| Crystal | Symmetry | System | Functional | Remark | Result | lab value |
|---|---|---|---|---|---|---|
| BaTi10S16 | P-1 | - | r2SCAN meta-GGA | - | formation energy -1.7 eV/atom | - |
| RbAgBrCl | Cmcm | - | r2SCAN+rVV10 | - | volume 28 Å³/atom | - |
| CuNCO | P2_1/m | -0.75% biaxial strain parallel to (001) | G0W0+BSE | - | binding energy of the lowest direct exciton 1.260 eV; energy of the lowest bright exciton 4.116 eV; refractive index at 589 nm with excitons 1.957 | - |
| Ta2WNb3 | Amm2 | - | r2SCAN meta-GGA | - | density 12.96 g/cm³; mean distance to the nearest neighbour 2.803 Å; lattice constant a 3.260 Å; lattice constant b 4.672 Å; lattice constant c 13.87 Å; mean distance from the Nb site to its 8 nearest neighbours 2.844 Å | - |
| Sb4As3 | R-3m | - | r2SCAN+rVV10 | - | states at the Fermi level per eV per atom of its element (Sb 5s) 0.018; states at the Fermi level per eV per atom of its element (Sb 5p) 0.10; states at the Fermi level per eV per atom of its element (As 4s) 0.024; states at the Fermi level per eV per atom of its element (As 4p) 0.064 | - |
| TlVF8 | Amm2 | - | WC | - | electron effective mass 0.48 m_e | - |
| amorphous Ta39Al37Zr24 oxide | - | - | r2SCAN+rVV10 | a learned potential made the glass | Cahill-Pohl minimum thermal conductivity at 300 K 0.98 W/(m K); Cahill-Pohl minimum thermal conductivity at high temperature 1.1 W/(m K); longitudinal speed of sound 5.13 km/s; transverse speed of sound 2.77 km/s | - |
| KHS | R3m | (11-20) surface, 4.9 Å film | mBEEF | - | surface electron affinity 1.7 eV | - |
| largely disordered zirconium trialuminide gate on a-HfO2, with 2 O/nm² at the interface | - | - | r2SCAN with HSE06 band edges | a learned potential made the glass; doubtful | hole barrier 4.467 eV | - |
| Ta2W3Mo2 | R-3m | - | r2SCAN meta-GGA | - | field gradient Vzz (Ta) 2.71 ×10²¹ V/m²; field gradient's asymmetry (Ta) 0.00; quadrupole coupling size (Ta) 207 MHz; highest NQR line (Ta) 44.5 MHz; field gradient Vzz (Mo) 0.33 ×10²¹ V/m²; field gradient's asymmetry (Mo) 0.00 | - |
| Ti2WGa2 | P4/mbm | - | r2SCAN meta-GGA | - | interband ε2 (3 eV) 18; interband ε2 (5 eV) 8.2 | - |
| Ba4Ir2O9 | P-3m1 | (10-10) slab, terminated by a half-occupied layer of O, with O beneath | r2SCAN meta-GGA | - | outer atoms move out from slab middle (O) 0.28 Å | - |
| Al4BP5 | R3m | - | HSE12 | doubtful | electron effective mass 0.23 m_e | - |
| Ba4BiPO | I4mm | - | r2SCAN+rVV10 | - | calculated band gap 0.8 eV | - |
| ZnGa3N4 | P-43m | - | HSE06 hybrid DFT | - | formation energy -0.2 eV/atom | - |
| TeSe2O6 | P21/c | electrons | r2SCAN + spin-orbit coupling | - | highest power factor over relaxation time (with a coefficient of at least 100 microvolt per K, 300 K) 4.9 ×10¹⁰ W/(m K² s) | - |
| ScAl2N3 | P6_3mc | - | r2SCAN meta-GGA | - | density 3.53 g/cm³; energy above competing phases 162 meV/atom; cohesive energy 5.91 eV/atom | - |
| Li2PtIn | F-43m | (111) surface, ending in Li over In and, on the other side, ending in Li over Pt | r2SCAN meta-GGA | - | mean surface energy 0.80 J/m²; mean tensile surface stress averaged over directions -0.3 N/m | - |
| Au3Cu | Pm-3m | - | GGA-PBEsol | - | volume 16 Å³/atom | volume = 17.07 Å³/atom (diffraction) |
| scandium oxide | P6_3/mmc | - | BLYP | without LO-TO splitting | highest zone-center phonon 635 cm-1 | Sc2O3 (Ia-3): highest zone-centre phonon = 669 cm⁻¹ (powder, Raman) |
| WPt2 | Immm | -0.75% uniaxial strain along [100] | r2SCAN meta-GGA | - | longest distance from W to its first shell of neighbours 2.796 Å; mean transverse strain 0.210 % | - |
| chromium(111)/antimony telluride (0001) | - | - | r2SCAN+rVV10 | - | shortest distance across 2.72 Å; interface dipole -0.651 eV | - |
| SrV(AsO4)2 | C2/m | (11-1) slab, O-terminated, with Sr beneath, from the bulk band edges | HSE06 hybrid DFT | - | surface electron affinity 4.0 eV | - |
| Rh4InAl3 | P4/mmm | -1% biaxial strain parallel to (001) | r2SCAN meta-GGA | - | density of states within about 0.2 eV of the Fermi level 0.301 states/eV per atom; energy relative to the unstrained cell 0.770 meV/atom; mean in-plane stress, positive in tension -1.083 GPa | - |
| Sr2IrZn6 | P-3m1 | - | r2SCAN meta-GGA | - | formation energy -0.3 eV/atom | - |
| Ga7P3As3Sb | Imm2 | - | HSE06 hybrid DFT | - | calculated widest gap near the Fermi level 1.345 eV; calculated gap between filled and empty levels 1.345 eV | - |
| Ca5As3 | P63/mcm | Si substituting for As, 8.33% Si | r2SCAN meta-GGA | - | density of states within about 0.4 eV of the Fermi level 0.229 states/eV per atom | - |
| SrZnIn | Pnma | - | r2SCAN meta-GGA | - | interband ε2 (0.5 eV) 29; interband ε2 (0.75 eV) 30; interband ε2 (1 eV) 30; interband ε2 (1.25 eV) 21; interband ε2 (1.5 eV) 23; interband ε2 (2 eV) 25 | - |
| spinel magnesium orthogermanate | - | H interstitial | DD-RSH-CAM | - | transition level above valence band (+1/-1) 5.92 eV; transition level below conduction band (+1/-1) 1.29 eV | - |
| CaCdGe | P-62m | valence-band holes | r2SCAN + spin-orbit coupling | The undoped crystal's own electrons and holes change the coefficient by 10 μV/K or more up to 10²⁰ per cm³ at 300 K, up to 10²⁰ at 600 K and up to 10²⁰ at 900 K, and the second set's often at heavier doping and lower temperature too. Those values, of which some even have their sign reversed, hang on the overlap, and on giving electrons and holes the same relaxation time. r2SCAN can close a real gap. HSE06 gives these bands no gap | Seebeck coefficient at 600 K (doping 1e+18 per cm³) -65 μV/K; Seebeck coefficient at 600 K (doping 1e+19 per cm³) -61 μV/K; Seebeck coefficient at 600 K (doping 1e+20 per cm³) -19 μV/K; Seebeck coefficient at 600 K (doping 1e+21 per cm³) 42 μV/K | - |
| Hf6AuGa | Pm-3 | - | r2SCAN meta-GGA | - | interband ε2 (0.5 eV) 62; interband ε2 (0.75 eV) 66; interband ε2 (1 eV) 51; interband ε2 (1.25 eV) 39; interband ε2 (1.5 eV) 39; interband ε2 (2 eV) 29 | - |
| Ni5Ge3 | C2/c | absolute temperature 300 K | r2SCAN meta-GGA | metallic, and in good metals electrons carry most of the heat; the lattice part leaves out scattering by electrons, so may be too high | electronic thermal conductivity by Wiedemann Franz at 300 K (PBEsol) 21 W/(m K); lattice thermal conductivity 1.5 W/(m K); isotopically pure lattice thermal conductivity 1.5 W/(m K); lattice thermal conductivity in 100 nm grains 1.4 W/(m K); lattice thermal diffusivity 0.46 mm²/s; isochoric heat capacity 3.19 MJ/(m³ K); heat capacity weighted anharmonic linewidth percent of frequency 5.6 | - |